Within HSE06, Na2CdGeS4 (#82) is found to have an elastic constant C33 of 32.49 GPa, an elastic constant C44 of 19.46 GPa, a Poisson's ratio (Hill average) of 0.353, a longitudinal speed of sound in a polycrystal of 4.090 km/s, a transverse speed of sound in a polycrystal of 1.952 km/s and an elastic Debye temperature of 222.8 K.

Within r2SCAN, Sc6GeSi2Se3 (#12) is found to have an elastic constant (C44) of 68.7 GPa, an elastic constant (C55) of 45.2 GPa, an elastic constant (C66) of 40.3 GPa, an elastic constant (C15) of 10.2 GPa, an elastic constant (C25) of -4.9 GPa and an elastic constant (C35) of -11.0 GPa.

I4/mmm In(001) on Fm-3m RbBr(100), fit 2 was studied in r2SCAN+rVV10, where its shortest distance across equals 3.45 Å and its interface dipole equals 0.713 eV.

Within HSE06, Nb2MoO8 (#35) (-1.2% uniaxial strain along [010]) is found to have a lattice constant a of 3.776 Å, a lattice constant b of 20.24 Å, a lattice constant c of 3.965 Å, a density of 4.491 g/cm³ and a mean transverse strain of 0.375 %.

Within r2SCAN with HSE06 band edges, the Mg_Si defect in zincblende silicon carbide (in the growth that favours it most) (remark: further charges may be stable) is found to have a formation energy with Fermi level in mid gap of 4.01 eV.

The Li_Zn defect in KZn4P3 (#166) (site 6c at 0 0 0.2, in the growth that favours it most) was studied in r2SCAN with HSE06 band edges, where its formation energy with Fermi level in mid gap equals -0.18 eV.

Within r2SCAN+rVV10, Pt3Cd (#123) is found to have a volume of 15.9 Å³ per atom.

Within r2SCAN, nickel hydrogencyanamide (#58) (at 300 K) is found to have a frequency below which heat is carried (50%) of 75 cm-1 and a frequency below which heat is carried (90%) of 182 cm-1.

BaRuIrB2 (#119) was studied in r2SCAN, where its volume equals 18.0 Å³ per atom.

Within r2SCAN+SOC, KTlH2Br4 (#97) is found to have a volume of 27.8 Å³ per atom.

Ba2Ca4Rh (I4/mmm) was studied in r2SCAN, where its field gradient Vzz (Ba) equals 0.51 ×10²¹ V/m², its field gradient's asymmetry (Ba) equals 0.00, its quadrupole coupling size (Ba) equals 2.90 MHz, its highest NQR line (Ba) equals 1.45 MHz, its field gradient Vzz (Rh) equals 2.93 ×10²¹ V/m² and its field gradient's asymmetry (Rh) equals 0.00.

La3CSb (#194) was studied in r2SCAN+rVV10, where its interband ε2 (3 eV) equals 15 and its interband ε2 (5 eV) equals 9.2.

Within r2SCAN+rVV10, Ba3OTe2 (#62) is found to have an energy above hull of 47 meV/atom, a cohesive energy of 4.76 eV/atom, a density of 5.20 g/cm³ and a formation energy with spin-orbit coupling of -2.333 eV/atom.

The (100) surface of Hf2Rh2Au (#127) (11.0 Å film) was studied in BEEF-vdW, where its work function equals 4.05 eV.

Cu6Au3Ge (P21/m) was studied in r2SCAN, where its nearest neighbours (Cu–Ge) equals 2.52 Å, its nearest neighbours (Cu–Cu) equals 2.53 Å and its nearest neighbours (Cu–Au) equals 2.61 Å.

PrFe2Si2 (#139) was studied in r2SCAN, where its elastic constant (C11) equals 188 GPa, its elastic constant (C12) equals 91.9 GPa, its elastic constant (C13) equals 72.8 GPa, its elastic constant (C33) equals 205 GPa, its elastic constant (C44) equals 72.0 GPa and its elastic constant (C66) equals 92.6 GPa.

Within r2SCAN, the (017) surface of Mn4FeCo3 (#71) is found to have a surface energy of 2.40 J/m².

Within r2SCAN+rVV10 shifted to the HSE06 gap, ordered Mg0.2Cd0.8S (#160) is found to have a calculated onset above band gap of 0.03 eV, an onset of direct absorption at 10 per μm of 3.64 eV, a direct absorption at 589 nm of 0.00 per μm and an efficiency of an ideal solar cell 0.5 μm thick by direct absorption of 13.7 %.

The V_Ni[0] defect in YNiGa4 (#63) (Ni-rich) was studied in r2SCAN, where its defect formation energy equals 1.25 eV.

Within r2SCAN, VCr2Si (Ama2) is found to have an electrons per atom (filled shells, V 3d) of 4.0, a band centre from the Fermi level (filled shells, V 3d) of -2.15 eV, an electrons per atom (filled shells, Cr 3d) of 5.3, a band centre from the Fermi level (filled shells, Cr 3d) of -2.20 eV, an electrons per atom (filled shells, Si 3p) of 3.0 and a band centre from the Fermi level (filled shells, Si 3p) of -4.17 eV.

The As_S defect in palladium thiophosphate (#164) (site 6i at 0.18 0.82 0.19, in the growth that favours it most) was studied in r2SCAN+rVV10 with HSE06 band edges, where its formation energy with Fermi level in mid gap equals 1.38 eV.

A nearest-neighbor Sc_Hf–Ta_Hf pair in monoclinic hafnium oxide was studied in HSE06 (remark: the host may rearrange around Sc_Hf(+1)), where its binding energy (positive if they attract) (Fermi level at the host's own trapped hole's level) equals -0.07 eV.

The (110) surface of antiperovskite Ca3BiN (#221) (terminated by half a layer of Ca, with CaBiN beneath, from the bulk band edges) was studied in r2SCAN, where its surface electron affinity equals 1.10 eV.

HoRu4B4 (I41/acd) was studied in r2SCAN, where its resistivity times mean free path along worst axis equals 24.8 ×10⁻¹⁶ Ω m².

The Cl_Br defect (site 2 of 2) in KTl2Br3 (#12) (1 in 15) was studied in HSE06, where its calculated widest gap near the Fermi level equals 3.740 eV and its calculated gap between filled and empty levels equals 3.740 eV.

Within r2SCAN, Cs3Li2Al3TiF18 (R3m) is found to have an energy of formation of -3.62 eV per atom.

A (100)-oriented slab of molybdenum monoboride (about 8 Å thick, with W for the outermost Mo) was studied in HSE06, where its work function equals 4.80 eV.

hexagonal SrAg5(0001) on cubic ThRh3(111) was studied in r2SCAN+rVV10, where its work of separation equals 2.60 J/m², its shortest distance across equals 2.70 Å and its contact potential equals 0.219 eV.

KAgGa2S4 (#121) was studied in PBEsol, where its elastic constant C11 equals 58.59 GPa, its elastic constant C12 equals 50.26 GPa, its elastic constant C13 equals 42.06 GPa, its elastic constant C33 equals 94.90 GPa and its elastic constant C44 equals -2.05 GPa.

Within HSE06 + spin-orbit coupling, the In0.6875Ga0.3125As0.8125P0.1875–InAlAs (In content 25%) heterointerface, coherently strained to (001)-oriented InP is found to have an electron barrier from the first layer into the second of 0.827 eV, a hole barrier from the first layer into the second of 0.266 eV, a calculated first layer's gap of 0.660 eV and a calculated second layer's gap of 1.75 eV.

Within vdW-DF3-opt2, CuCrO2 (R-3m) is found to have an energy of formation of -1.58 eV per atom. In experiments on it, the formation enthalpy is -670.8 kJ/mol (delafossite 3R, powder, 298 K, third-law analysis of literature emf data with measured heat capacity).

Within DD-RSH-CAM, the Li_Zn defect in ordered Mg0.5Zn0.5O (#26) (remark: further charges may be stable) is found to have an emission width at 300 K (electron capture at charge 0) of 0.74 eV.